With r2SCAN meta-GGA, we obtain for Cu8K2S7 (I-4m2, #119) a magnetization M of 0.00 Bohr magnetons per atom. Calculations on Li3PaSe4 (C2/m, #12) with r2SCAN+rVV10 yield a magnetization M of 0.00 Bohr magnetons per atom. Calculations on 1T-titanium ditelluride (P-3m1, #164) with r2SCAN+rVV10 yield a density of 6.14 g/cm^3, a signed distance to the hull of all other phases (positive above) of -34 meV per atom, an atomisation energy per atom of 4.14 eV atom⁻¹ and a density of states at the Fermi level of 0.42 per eV per atom. Experimentally, it has a density of 6.24 g/cm³ and a cohesive energy of 3.84 eV per atom (heats of formation). Calculations on HfTiBe2 (Fm-3m) with PBEsol with the coupling to phonons yield an electronic specific heat coefficient γ of 2.48 mJ/(mol K²). Calculations on Br5Cs2Pd (I4/mmm, #139) (compare: elements) with DFT-LDA yield a volume V calculated within the local density approximation (LDA) of 33.48 Å³ per atom and a LDA formation energy of -1.137 eV atom⁻¹. With r2SCAN meta-GGA, we obtain for CuLiPdPt (P4/nmm, #129) a magnetization M of 0.00 Bohr magnetons per atom. Calculations on In4PdSr (Cmcm, #63) with r2SCAN meta-GGA yield an average volume per atom of 24.7 Å³ per atom. Calculations on antifluorite lithium sulfide (Fm-3m, #225) (at a pressure of 10 GPa) with WC yield a computed min. direct gap of 4.902 eV. With r2SCAN meta-GGA, we obtain for Cu2Li (P6/mmm, #191) an average volume per atom of 12.3 Å³ per atom. With r2SCAN+rVV10, we obtain for Cl3CsYb (Pm-3m, #221) a magnetization M of 0.00 Bohr magnetons per atom. Calculations on gamma-sodium ferrite with r2SCAN+U yield a magnetization M of 0.00 Bohr magnetons per atom. Measurements on NaFeO2 (R-3m) find a saturation moment per atom of 1.25 μB (in a saturating field, pulsed-field magnetization to 25 T). Calculations on an Ir4KLiSi4(001) slab (P4/mmm, #123) with DFT (PBE) yield a vacuum work function of 1.72 eV. Calculations on ErIrRhSi2 (P4/nmm, #129) with DFT (PBE) yield a formation enthalpy of -1.06 eV atom⁻¹. Calculations on CaC2 (I4/mmm) (+2.4% biaxial strain in the (100) plane, other dimensions held) with HSE06@PBE yield a computed min. direct gap of 3.697 eV. Calculations on AlBNAs (R3m) (+2.4% biaxial strain in the (10-10) plane) with DFT (PBEsol) (remark: without LO-TO splitting) yield a maximum zone-center phonon frequency (no LO-TO splitting) of 810 1/cm. Calculations on a sheet of copper(I) chloride (P42/ncm, #138) (4-layer) with PET-OMat-S+D3(BJ) (machine-learned potential) yield an energy of cleavage of 0.35 J m-2. With r2SCAN meta-GGA, we obtain for TiV2SnH2 (Ama2) an average volume per atom of 11.3 Å³ per atom. Calculations on Tl4HgSeS2 (Cc) with r2SCAN+rVV10 yield an average volume per atom of 27.4 Å³ per atom. With PW91, we obtain for L12 MnNi3 an electronic DOS in a window of about ±0.2 eV centered on the Fermi energy of 0.956 states/eV per atom, a spin polarization near the Fermi level of 5.92 % and a highest spin magnetic moment among all atomic sites of 3.220 μ_B. As measured, MnNi3 (Pm-3m) has an ordered moment of 3.18 μB (Cu3Au type, ordered, for Mn, 298 K, neutron diffraction). Calculations on Be2Co4NbSc (P4/mmm, #123) with r2SCAN meta-GGA yield an average volume per atom of 11.8 Å³ per atom. Calculations on graphite (C) (P63/mmc) with rev-vdW-DF2 yield a shear modulus (VRH average) of 111.7 GPa, an E_Hill of 272.2 GPa, an elastic stiffness coefficient c11 of 1055 GPa, an elastic stiffness coefficient c12 of 199.0 GPa, an elastic stiffness coefficient c13 of -4.39 GPa and an elastic stiffness coefficient c33 of 43.95 GPa. Experimentally, it has a shear modulus of 9.7 GPa (graphite, polycrystal, 298 K, isotropic graphite, extrapolated to zero porosity), a Young's modulus of 980 GPa (graphite, single crystal, whisker, along its axis), a C11 of 1060 GPa (graphite, single crystal, 293 K), a C12 of 180 GPa (graphite, single crystal, 293 K), a C13 of 15 GPa (graphite, velocity of sound) and a C33 of 38.7 GPa (single crystal, 300 K). Calculations on Cr2Mg9Sb2Se7 (I4/mmm, #139) with r2SCAN+rVV10 yield a maximum on-site magnetic moment of 3.44 μ_B, a saturation magnetization of 0.00 T, an absolute value of the spin polarization at E_F of 0.0 % and an energy of the lowest non-ferromagnetic order relative to the ferromagnetic state of -383 meV per magnetic atom. Calculations on Ga4N3P (P-43m, #215) with DFT (PBEsol) yield an average volume per atom of 13.3 Å³ per atom. With r2SCAN, from the optical spectrum, we obtain for MgZn7 (P-6m2) a free-carrier plasma frequency ω_p of 7.39 eV.